Within full matrix elements in PBEsol, on HSE06's bands, KSmS2 in R-3m is found to have a μn computed using full matrix elements of 33 cm² V⁻¹ s⁻¹.

C4 Mo2 Ta1 W1(11-20) in P3m1 (slab thickness = 4.4 Å) was studied in vdW-DF3-opt2, where its density of electronic states g(E) within roughly 0.2 eV on either side of the Fermi level equals 0.688 states/eV per atom.

ordered MgS0.5Se0.5 in I-42d was studied in PBEsol, where its average volume per atom equals 24.3 Å³/atom.

Within r2SCAN+rVV10, amorphous Si65Ca24Al11 oxynitride with 37% N (remark: a learned potential made the glass) is found to have a Cahill-Pohl lower limit to the thermal conductivity at room temperature of 1.3 W/(m·K), a Cahill-Pohl lower limit to the thermal conductivity at high T of 1.6 W/(m·K), a longitudinal sound velocity vl of 7.29 km s⁻¹ and a transverse sound speed cT of 4.14 km s⁻¹.

Within r2SCAN+rVV10, Ba1 Ga2 S2 Se2 in Cccm is found to have an absolute value of the nuclear quadrupole coupling constant of sulfur of 15.9 MHz and a highest-frequency S NQR line of 8.18 MHz.

Cu1 Mo2 Pt1 in Pmm2 was studied in r²SCAN, where its density of electronic states g(E) within roughly 0.2 eV on either side of the Fermi level equals 0.547 states/eV per atom, its mean Fermi speed equals 4.091 10⁵ m/s, its orientationally averaged unscreened plasma frequency equals 4.798 eV and its ρ × λ (directional average) equals 11.40 10⁻¹⁶ Ω m².

Within r2SCAN+rVV10, monoclinic gallium(III) selenide is found to have a bulk elastic modulus of 38 GPa. Measurements on Ga2Se3 (Cc) find a bulk modulus of 51 GPa (powder, high-pressure X-ray diffraction).

Within HSE06, pyrochlore gadolinium zirconate is found to have an average volume per atom of 13.4 Å³/atom.

Within r2SCAN+SOC, negative charge carriers (e⁻) in Ge2 La6 S14 Zn1 in P3 is found to have a maximum power factor divided by relaxation time at room temperature of 7.8 ×10¹⁰ W/(m K² s) and a maximum power factor divided by relaxation time at 600 K of 16 ×10¹⁰ W/(m K² s).

Mn1 Si4 in Im-3m was studied in PBEsol, where its ρ equals 3.844 g/cm3, its mean nearest-neighbour (NN) spacing equals 2.272 angstrom, its lattice constant a equals 5.248 angstrom and its mean Si-site bond distance (CN = 2) equals 2.272 angstrom.

Within r²SCAN, Mg5 Pd6 Pt1 in Immm is found to have a free-carrier plasma energy without interband screening of 4.97 eV, a lowest bare plasma energy over all polarisations of 4.34 eV, a plasmonic figure of merit −ε′/ε″ at 633 nm of 0.52, a solar energy absorption of an opaque layer of 34 %, a visible light transmission (VLT) through a 10 nm film of 28 % and a width of the hyperbolic frequency range of 0.00 eV.

F1 Ge4 Na5 Nd4 O16 in I-4 was studied in HSE06 (remark: 4f levels left out), where its calculated minimum direct band gap equals 5.62 eV.

Within r2SCAN+rVV10, AlSb(110) deposited on RbTmO2(0001), coincidence cell 2 is found to have a work per unit area to separate the interface into two free surfaces of 0.321 J m-2, a shortest nearest-neighbor distance across the interface of 3.73 angstrom and an interface dipole of 2.81 eV.

Within AM05, Co2 Li1 Si1 in Fm-3m is found to have an average volume per atom of 9.8 Å³/atom.

Within r2SCAN+SOC, electrons in Li4Ta3NbO12 in R3 is found to have a maximum power factor divided by relaxation time at room temperature of 22 ×10¹⁰ W/(m K² s), a maximum power factor divided by relaxation time at 600 K of 32 ×10¹⁰ W/(m K² s) and a maximum power factor divided by relaxation time at 900 K of 33 ×10¹⁰ W/(m K² s).

Within HSE06, pyrochlore Y2V2O7 (+0.75% biaxial strain parallel to (111)) is found to have a largest local magnetic moment (spin contribution) of 1.009 Bohr magnetons.

CaYV2O6 in P21 was studied in r2SCAN+U shifted to the HSE06 gap, where its refractive index n (λ → ∞) equals 2.44, its electronic contribution to the dielectric constant equals 5.96, its index of refraction at 589 nm equals 3.87, its double refraction at long wavelengths equals 0.349, its Δn at 589 nm equals 2.145 and its energy at which direct absorption first reaches 1 per micrometre equals 2.07 eV.

C9H8N2O in P2_1 was studied in HSE06, where its calculated band gap equals 3.40 eV.

The Al_{Te} defect in chalcopyrite lithium aluminum telluride was studied in HSE06 (remark: further charges may be stable), where its (3+/+) level relative to the valence band maximum equals 0.47 eV, its (3+/+) level's depth below the conduction band minimum equals 2.61 eV, its (+/0) level relative to the valence band maximum equals 1.51 eV, its donor ionization energy (+/0) equals 1.57 eV, its acceptor ionization energy (0/−) equals 2.09 eV and its (0/−) level's depth below the conduction band minimum equals 0.99 eV.

Cs2WCl4F2 in C2/m was studied in r2SCAN+U+rVV10, where its hole eff. mass (a direction) equals 9.8 m0 and its hole mass along the b-axis equals 25 m0.

aluminum arsenate in Cmmm was studied in PBEsol, where its E_f equals -2.05 eV/atom. In the lab, AlAsO4 (P3121) shows a formation enthalpy of -1431.1 kJ/mol, or -2.4721 eV/atom (298.15 K).

Ir1 Rh1 Ta1 Ti1 in I-4m2 was studied in r²SCAN, where its absorption cross section per unit volume of a small sphere in water from 400 to 700 nm equals 9.5 μm²/μm³ and its absorption cross section per unit volume of a small sphere in water from 700 to 1350 nm equals 6.2 μm²/μm³.

Within r2SCAN with HSE06 band edges, the Li_{i} defect in samarium iodate in P2_1/c (Δμ from equilibrium with the host's decomposition products) (remark: further charges may be stable) is found to have a formation energy for EF in the middle of the band gap of 0.99 eV.

Within r²SCAN, Ba2 O8 V2 Zn1 in P2_1/c is found to have a shear modulus of elasticity of 28 GPa and a Young modulus of 75 GPa.

Ba2 F2 S2 Zn1 in P-4m2 (300 K) was studied in r²SCAN, where its cubic anharmonic force as a percentage of the harmonic force at classical thermal displacements equals 22, its percent of heat-carrying phonon scattering due to four-phonon processes equals 6 and its percentage of κ_lat carried by phonon coherences equals 4.

Within r²SCAN, Cu2CdSiSeS3 in Cm is found to have a stiffness coefficient c44 of 40.3 GPa, a stiffness coefficient c55 of 39.2 GPa, a stiffness coefficient c66 of 18.7 GPa, a stiffness coefficient c15 of -0.8 GPa, a stiffness coefficient c25 of 0.1 GPa and a stiffness coefficient c35 of -0.3 GPa.

K1 O7 Sb1 Zn4 in P6_3mc (600 K) was studied in r²SCAN, where its phonon frequency below which 50% of the heat is carried equals 61 cm^-1 and its phonon frequency below which 90% of the heat is carried equals 151 cm^-1.

Within PET-OMat-S (machine-learned potential), Al1 Cu2 Ir1 in P4mm is found to have an E_f of -0.32 eV/atom.

Mn2CrAl in Fm-3m was studied in r2SCAN+SOC, where its Mn orbital moment for magnetization along the a axis equals 0.004 Bohr magnetons and its Cr orbital moment for magnetization along the a axis equals -0.017 Bohr magnetons.

Ca1 Cu1 Gd1 S1 Se2 in Cmcm was studied in r²SCAN, where its maximum integrated spin magnetization within an atomic sphere equals 6.97 Bohr magnetons, its average spin splitting in the highest 1 eV of occupied states equals 0.011 eV, its mean spin-splitting energy over the first 1 eV of the unoccupied bands equals 0.004 eV and its energy difference E_non-AM − EAM between the most stable non-altermagnetic and altermagnetic orders equals 0.0 meV per magnetic atom.

Within r²SCAN, Al2 Ba1 Cu1 in R3m is found to have a wavelength of the dip in R(λ) of 430 nm and a reflectivity at the dip wavelength of 43 %.

MgAu5In2 in I4/mmm was studied in r²SCAN, where its free-carrier plasma energy without interband screening equals 7.52 eV, its lowest bare plasma energy over all polarisations equals 6.65 eV, its plasmonic figure of merit −ε′/ε″ at 633 nm equals 1.3, its solar energy absorption of an opaque layer equals 19 %, its visible light transmission (VLT) through a 10 nm film equals 22 % and its width of the hyperbolic frequency range equals 0.00 eV.